DFT results

Within r²SCAN+rVV10, K4EuGe2Se6 [C2] is found to have an E_hull of 0.0 meV/atom, a cohesive energy per atom of 3.61 eV atom⁻¹ and a ρ of 3.96 g/cm^3.
In experiments on YbAuSn (Imm2), the volume is 23.23 Å³/atom (diffraction). the Yb-Au-Sn compound YbAuSn [Imm2] was studied in DFT-r2SCAN, where its volume per atom equals 23.4 Å³/atom.
Within DFT-r2SCAN, the Mg-Pd-Ag compound Mg5Pd4Ag [P4/mmm] is found to have a maximum ρλ over the transport axes of 13.1 ×10⁻¹⁶ Ω m².
Within r²SCAN+rVV10, Eu(OH)2I [P21/m] is found to have a volume per atom of 14.8 Å³/atom.
amorphous Al21.7Ca11.9Si7.4O59.1 was studied in DFT-r2SCAN (remark: a learned potential made the glass), where its εs equals 8.605.
the La-Pd-Sn compound LaPdSn3 [I4mm] was studied in DFT-r2SCAN, where its avg. Bader vol. (La) equals 25.5 Å³, its avg. Bader vol. (Pd) equals 23.0 Å³ and its avg. Bader vol. (Sn) equals 26.7 Å³.
As measured, bulk GeTe (R3m) has an optical gap of 0.5 eV. Within HSE03+SOC, a 2D form of germanium telluride [P3m1] (3-layer) is found to have a calculated E_gap of 0.37 eV.
Within DD-RSH-CAM, an O vacancy (V_O) in orthorhombic-II hafnia (crystallographic site 4c, frac. coords. [0.48, 0.25, 0.84]) (remark: further charges may be stable) is found to have an ε(0/2+) − Ev of 4.19 eV and an Ec − ε(0/2+) of 1.47 eV.
CaMg3GeN4 [I4_1/a] was studied in DFT-r2SCAN, where its dE_g/dP equals 44.0 meV/GPa, its calculated V(dE_g/dV) equals -5.09 eV, its calculated derivative of the smallest direct gap with respect to ln V equals -5.21 eV and its hydrostatic bulk modulus equals 116 GPa.
A Hf vacancy (V_Hf) in ordered Hf0.75Zr0.25O2 [P1] (Wyckoff 1a (0, 0.5, 0.44), at the chemical potential limit that most favors the defect) was studied in r²SCAN with HSE06 band edges, where its E_form (EF at midgap) equals 1.93 eV.
Within r²SCAN with HSE06 band edges, a Sm-on-Cd substitution (Sm_Cd) in CdGa4As4Se [R3m] (under the most favorable growth conditions for the defect) is found to have a defect formation energy at the valence band maximum (q = +1) of 0.89 eV and a defect formation energy at the valence band maximum (q = 0) of 1.99 eV.
ordered K0.5Na0.5PbBr3 [R3] was studied in DFT (LDA) (remark: doubtful: it includes the strain energy of another functional's geometry), where its E_form equals -1.42 eV atom⁻¹.
Within DFT-r2SCAN, the Ho-Tl compound Ho5Tl3 [I4/mcm] is found to have an electron count per formula unit in the interstitial region of 0.15.
Within DFT-r2SCAN, the Zr-Ta-Co compound ZrTaCo4 [F-43m] is found to have a total DOS at the Fermi energy calculated with SOC of 0.87 per eV per atom and a cohesion energy calculated with SO coupling of 5.39 eV atom⁻¹.
Within SG4, AlB4N5 [I-4m2] is found to have a lowest optical-branch frequency at the BZ center (negative for an imaginary mode) of 242.1 cm⁻¹.
A Rh-on-Al substitution (Rh_Al) in amorphous Al2HfO5 was studied in DFT-HSE06 (remark: this method failed its lab check; a learned potential made the glass), where its SD of the (+1/0) level above EV over sites equals 0.37 eV, its SD of the (0/-1) level above EV over sites equals 0.32 eV and its SD of the (-1/-2) level above EV over sites equals 0.53 eV.
Within DFT-HSE06, LiCu3SSe [P3m1] (remark: without LO-TO splitting) is found to have a top zone-centre optical mode of 411 cm⁻¹.
Within r²SCAN+rVV10, CH5ClN6 [P21/c] is found to have an E_hull of 292 meV/atom, a cohesive energy per atom of 3.90 eV atom⁻¹ and a ρ of 1.71 g/cm^3.
Within DFT-r2SCAN, Sr3Ga2Al [P21/c] is found to have a Sr 4d contribution to N(EF) in states per eV per Sr atom of 0.50, a Ga 4s contribution to N(EF) in states per eV per Ga atom of 0.038, a Ga 4p contribution to N(EF) in states per eV per Ga atom of 0.37 and an Al 3p contribution to N(EF) in states per eV per Al atom of 0.40.
the Ca-Ru-Cu compound CaRuCu [Imma] was studied in DFT-r2SCAN, where its bulk modulus B equals 110 GPa.
The (010) face of CaScO(BO3) [Pnma] (terminated by a half-occupied layer of CaScO(BO3) over CaScO(BO3), from the bulk band edges) was studied in DFT-HSE06, where its surface IP equals 6.18 eV.
the barium magnesium rhodium oxide Ba3MgRhO6 [R-3c] was studied in DFT-r2SCAN, where its E_form equals -2.43 eV atom⁻¹.
CB electrons in BaTiGe2O7 [C2] was studied in HSE06 + spin-orbit coupling (remark: The electrons are so heavy that they may hop rather than move in bands, which the calculation assumes), where its max. power factor/τ (T = 300 K) equals 12 ×10¹⁰ W/(m K² s), its max. power factor/τ (T = 600 K) equals 9.1 ×10¹⁰ W/(m K² s) and its max. power factor/τ (T = 900 K) equals 7.0 ×10¹⁰ W/(m K² s).
Pd(SO4)2·2H2O [P21/c] was studied in r²SCAN+rVV10, where its me* at 20° from the ab-plane normal equals 8.0 m₀, its electron effective mass along the b axis equals 15 m₀ and its electron m* at 20° relative to the a axis equals 31 m₀.
Within DFT-r2SCAN, the Y-Pt-Ga compound YPt6Ga4 [P-6m2] is found to have a volume per atom of 16.4 Å³/atom.
the scandium zirconium sulfide ScZr4S8 [R-3m] was studied in DFT-r2SCAN, where its energy width ΔE of the hyperbolic window equals 0.31 eV and its absorptive part ε2 of the interband dielectric function averaged from 800 to 2500 nm equals 3.5.
Within r²SCAN+rVV10, LiInSiTe4 [P2221] is found to have a ρ of 4.76 g/cm^3, a decomposition energy (negative if stable) of 20 meV/atom and a cohesive energy per atom of 3.18 eV atom⁻¹.
the lithium platinum silicide Li4Pt3Si [R32] was studied in r²SCAN + spin-orbit coupling (remark: The undoped crystal's own electrons and holes change the coefficient by 10 μV/K or more up to 10²¹ per cm³ at 300 K, up to 10²¹ at 600 K and up to 10²¹ at 900 K, and the second set's often at heavier doping and lower temperature too. Those values hang on the overlap, and on giving electrons and holes the same relaxation time. HSE06 gives these bands no gap), where its intrinsic carrier conc. (T = 300 K) equals 1.3e+21 cm⁻³, its intrinsic carrier conc. (T = 600 K) equals 1.4e+21 cm⁻³ and its intrinsic carrier conc. (T = 900 K) equals 1.6e+21 cm⁻³.
the strontium nickel silicide SrNi2Si3 [Cmcm] was studied in DFT-r2SCAN, where its maximum ρλ over the transport axes equals 58.4 ×10⁻¹⁶ Ω m².
scheelite-type RbTcO4 [I41/a] was studied in DFT-r2SCAN, where its E_hull equals 0.0 meV/atom, its cohesive energy per atom equals 4.91 eV atom⁻¹ and its ρ equals 3.67 g/cm^3.
Within DFT-r2SCAN, the V-Rh-Pt compound VRhPt2 [P4/mmm] is found to have an interband imaginary permittivity ε″ at 0.5 eV of 71, an interband imaginary permittivity ε″ at 0.75 eV of 52, an interband imaginary permittivity ε″ at 1 eV of 43, an interband imaginary permittivity ε″ at 1.25 eV of 45, an interband imaginary permittivity ε″ at 1.5 eV of 44 and an interband imaginary permittivity ε″ at 2 eV of 45.
Lu2HgSiO6 [P-1] was studied in r²SCAN+rVV10, where its volume per atom equals 12.8 Å³/atom.